When LaScMg2 (Fm-3m) is calculated with r²SCAN (remark: metallic, and in good metals electrons carry most of the heat), the bulk over shear modulus is 1.63, the longitudinal sound speed is 4.60 km/s, the transverse sound speed is 2.67 km/s, the mean sound speed is 2.97 km/s, the Debye temperature is 293 K and the minimum lattice thermal conductivity is 0.61 W/(m K).

We ran r²SCAN on B2 TiCo and found that its highest mode slope is 2.6 cm-1/GPa, its highest mode Gruneisen parameter is 1.72, its least Gruneisen parameter of modes from 50 cm-1 is 1.72 and its bulk modulus is 161 GPa. When it is measured, the bulk modulus is 154 GPa.

When WSi (P213) is calculated with r²SCAN, the electron-phonon coupling constant λ is 1.125 and the electrons' mean free path at 300 K is 1.572 nm.

When the ZrSiO4(110)/monoclinic Ga2O3(100) interface is calculated with r2SCAN+rVV10, the work of separation is 0.67 J/m², the shortest distance across is 2.02 Å and the interface dipole is -0.11 eV.

We ran GGA-PBEsol on SrZrO2Se (P4mm) and found that its volume is 19.0 Å³/atom.

We ran r²SCAN on CaAg2Ge (Cmc21) and found that its states at the Fermi level per eV per atom of its element (Ca 3d) is 0.31, its states at the Fermi level per eV per atom of its element (Ag 4d) is 0.053, its states at the Fermi level per eV per atom of its element (Ge 4s) is 0.017 and its states at the Fermi level per eV per atom of its element (Ge 4p) is 0.51.

When C6H9KO8 (P21) is calculated with r2SCAN+rVV10, the electron mass (along b) is 1.1 m_e, the electron mass (at 10° from the normal to the bc plane) is 1.9 m_e and the electron mass (at 10° from c) is 8.2 m_e.

When K2Zn3(SeO3)4 (C2/c) is calculated with r²SCAN, the elastic constant (C44) is 15.8 GPa, the elastic constant (C55) is 16.2 GPa, the elastic constant (C66) is 5.2 GPa, the elastic constant (C15) is 0.8 GPa, the elastic constant (C25) is -5.6 GPa and the elastic constant (C35) is -5.3 GPa.

When Li_i in TiF4 (Pnma) (defect formation energy minimized over growth conditions) is calculated with r2SCAN+rVV10 with HSE06 band edges (remark: further charges may be stable), the formation energy with Fermi level in mid gap is -2.44 eV.

When N_S in chalcopyrite CuAlS2 is calculated with r2SCAN with HSE06 band edges, the transition level above valence band (0/-1) is 1.01 eV and the transition level below conduction band (0/-1) is 2.14 eV.

When La6CuSb2 (P-62m) is calculated with r2SCAN+rVV10, the site moments (Cu) is -0.03 μB.

We ran r²SCAN on TaP (Cmcm) (ε_biax = +1% in the (001) plane) and found that its lattice constant a is 3.223 Å, its lattice constant b is 9.007 Å, its lattice constant c is 4.354 Å, its density is 11.14 g/cm³, its mean distance to the nearest neighbour is 2.508 Å and its shortest distance from P to its first shell of neighbours is 2.508 Å. Experiment gives unstrained TaP (tetragonal, I41md) a density of 11.15 g/cm³ (theoretical density).

When BaSrMg10 (Pmmm) is calculated with r²SCAN, the mean Bader basin volume (Ba) is 32.9 Å³, the mean Bader basin volume (Sr) is 24.5 Å³ and the mean Bader basin volume (Mg) is 28.5 Å³.

When MgInAlF6 (P312) is calculated with GW (G0W0 from r2SCAN), the computed band gap is 7.34 eV.

When CdSiSb2 (I-42d) is calculated with r2SCAN+rVV10 and r2SCAN, the elastic constant (C11) is 79.2 GPa, the elastic constant (C12) is 40.6 GPa, the elastic constant (C13) is 43.3 GPa, the elastic constant (C33) is 71.0 GPa, the elastic constant (C44) is 35.1 GPa and the elastic constant (C66) is 32.8 GPa.

We ran r²SCAN on HfRu4Sn3 (I4/mmm) and found that its quadrupole coupling size (Ru) is 7.59 MHz and its highest NQR line (Ru) is 2.17 MHz.

We ran r²SCAN on Ba4CdRe2O12 (R3m) and found that its electron density of states mass is 6.6 m_e, its effective density of conduction states at 300 K is 4.2e+20 per cm³, its distance to the next conduction band is 0.04 eV, its hole mass is 8.0 m_e, its hole density of states mass is 15 m_e and its effective density of valence states at 300 K is 1.4e+21 per cm³.

When Cd2Os2O7 (Fd-3m) is calculated with r²SCAN, the energy above hull is 0.0 meV/atom, the cohesive energy is 4.72 eV/atom, the density is 8.99 g/cm³ and the formation energy with spin-orbit coupling is -1.246 eV/atom.

When La4Ga2P (C2/m) is calculated with r²SCAN, the electrons per atom (filled shells, La 5d) is 2.0, the band centre from the Fermi level (filled shells, La 5d) is -1.57 eV, the electrons per atom (filled shells, La 4f) is 0.1, the band centre from the Fermi level (filled shells, La 4f) is -1.26 eV, the electrons per atom (filled shells, Ga 4s) is 1.2 and the band centre from the Fermi level (filled shells, Ga 4s) is -5.70 eV.

When Li2AuInCl6 (R3) is calculated with GGA-PBEsol (remark: without LO-TO splitting), the highest zone-center phonon is 277 cm-1.

We ran r²SCAN on Nb2P5 (Pnma) and found that its mean Bader basin volume (Nb) is 12.7 Å³ and its mean Bader basin volume (P) is 17.4 Å³.

We ran r²SCAN on TaNb3O8(001) surface (Immm) (t_film = 10.5 Å) and found that its work function is 3.71 eV.

We ran r²SCAN on Ca3LaAu4 (Im-3m) and found that its shear modulus is 22.9 GPa, its Young's modulus is 61.2 GPa, its Poisson ratio is 0.33, its density is 8.94 g/cm³, its hydrostatic bulk modulus is 61.6 GPa and its universal anisotropy index is 0.00.

We ran r²SCAN on C54 RuAl2 (ε_biax = -3% in the (001) plane) and found that its lowest optical phonon at the zone centre (negative if imaginary) is 135.8 cm⁻¹.

We ran r²SCAN on ScCu (Cmcm) and found that its electrons per atom (filled shells, Sc 3d) is 1.9, its band centre from the Fermi level (filled shells, Sc 3d) is -1.77 eV, its electrons per atom (filled shells, Cu 3d) is 9.7 and its band centre from the Fermi level (filled shells, Cu 3d) is -3.53 eV.

We ran HSE on Mn3FeO8 (P63mc) and found that its computed least direct gap is 1.62 eV.

When P_S in Hf2N2S (P-3m1) (defect formation energy minimized over growth conditions) is calculated with r2SCAN with HSE06 band edges, the formation energy with Fermi level at valence band top (charge 0) is 1.28 eV and the formation energy with Fermi level at valence band top (charge -1) is 1.29 eV.

We ran r2SCAN+rVV10 on AgNb2F12 (P-1) and found that its elastic constant (C24) is 3.9 GPa, its elastic constant (C25) is -1.3 GPa, its elastic constant (C26) is 4.0 GPa, its elastic constant (C34) is 0.8 GPa, its elastic constant (C35) is -0.5 GPa and its elastic constant (C36) is -3.2 GPa.

When TiCrSn2O8 (Immm) is calculated with PET-OMat-S (machine-learned potential) (remark: without LO-TO splitting), the highest zone-center phonon is 748 cm-1.

We ran HSE on Sr3OTe2 (C2/c) and found that its computed least direct gap is 3.27 eV, its computed band gap with spin-orbit coupling is 3.04 eV and its computed least direct gap with spin-orbit coupling is 3.04 eV.

When CsVOCl4 (C2) is calculated with r2SCAN+rVV10, the computed band gap is 1.45 eV.

We ran r2SCAN+U and HSE06 on NiVF6 (P-1) and found that its electronic permittivity is 2.66, its ionic permittivity is 3.72, its refractive index is 1.63, its birefringence is 0.028, its reflectance below the gap is 0.057 and its electronic polarisability is 8.16 Å³ per formula unit.